{"formula": "LiBaCeBr6", "sg": "#163", "xc": "r2SCAN+U", "saturation magnetic polarisation J_s [T]": 0.036}
{"formula": "Cr3Ga", "sg": "Pm-3n", "case": "(110) surface, ending in half a plane of Ga over 2 Cr", "xc": "r²SCAN", "electron work function [eV]": 4.26}
{"formula": "Sn2SiSe4", "sg": "P21/c", "xc": "HSE06", "calculated minimum direct band gap [eV]": 1.85, "calculated fundamental gap including spin–orbit effects [eV]": 1.78, "calculated spin-orbit-corrected direct band-gap energy [eV]": 1.82}
{"formula": "Cs2PtS2", "sg": "#71", "xc": "HSE06", "lowest zone-centre optic mode frequency (negative when imaginary) [1/cm]": 43.54}
{"formula": "Na2Pd2NpS4", "sg": "#12", "xc": "r²SCAN", "modulus of the Np atomic spin moment with SO coupling [μ_B]": 2.59}
{"formula": "CsCdPuS3", "sg": "#63", "xc": "r2SCAN+rVV10", "magnetic moment at the Pu site [μ_B]": 4.77}
{"formula": "MgInF3", "sg": "C2/m", "xc": "r2SCAN+rVV10", "density-of-states mass m_d* for holes [m₀]": 3.5, "valence band effective density of states N_v at 300 K [cm⁻³]": 1.7e+20, "energy separation between the two highest valence bands [eV]": 1.42}
{"formula": "Na3NbS4", "sg": "#43", "xc": "r²SCAN", "mean atoms-in-molecules (AIM) charge on Na [e]": 0.87, "mean atoms-in-molecules (AIM) charge on Nb [e]": 1.95, "mean atoms-in-molecules (AIM) charge on S [e]": -1.14}
{"formula": "Pd4GaBi", "sg": "#53", "xc": "r²SCAN", "density of states at the Fermi level [per eV per atom]": 0.38}
{"formula": "Ta3Nb2W5", "sg": "P2/m", "xc": "MACE-MPA-0 (machine-learned potential)", "bulk modulus K [GPa]": 290}
{"formula": "BaSi2P2", "sg": "P42mc", "case": "electrons", "xc": "r2SCAN + SOC", "remark": "The undoped crystal's own electrons and holes change the coefficient by 10 μV/K or more up to 10¹⁸ per cm³ at 900 K, and the second set's often at heavier doping and lower temperature too. Those values hang on the gap, and on giving electrons and holes the same relaxation time. r2SCAN usually makes a gap too narrow. HSE06 gives these bands a gap of 1.33 eV", "Seebeck coefficient α for a doping density of 1e+18/cm³ at 900 K [uV/K]": -620, "Seebeck coefficient α for a doping density of 1e+19/cm³ at 900 K [uV/K]": -497, "Seebeck coefficient α for a doping density of 1e+20/cm³ at 900 K [uV/K]": -301, "Seebeck coefficient α for a doping density of 1e+21/cm³ at 900 K [uV/K]": -116}
{"formula": "RbCaUBr6", "sg": "P-31c", "xc": "HSE06", "largest unsigned sphere-projected magnetic moment among uranium sites [μ_B]": 2.79}
{"formula": "Cu2TiSi4O12", "sg": "#12", "xc": "r2SCAN+U+rVV10", "largest local moment [μ_B]": 0.69, "saturation magnetic polarisation J_s [T]": 0.00, "E(lowest non-FM order) − E(FM) [meV per magnetic atom]": -1}
{"formula": "C8H4FN3O3", "sg": "#2", "xc": "r2SCAN+rVV10", "cell volume per atom [Å^3/atom]": 9.9, "lab value": "volume = 10.57 Å³/atom (293 K, diffraction)"}
{"formula": "K2Na2CeS4", "sg": "#12", "xc": "r2SCAN+rVV10", "energy separation between the two highest valence bands [eV]": 0.00}
{"formula": "ordered Sn0.25Ge0.75O2", "sg": "#71", "case": "at a temperature of 600 K", "xc": "r²SCAN", "heat-carrier mean free path (median) [nm]": 17, "median group velocity of heat-carrying phonons [km/s]": 4.1, "median lifetime of heat-carrying phonons [ps]": 4.0}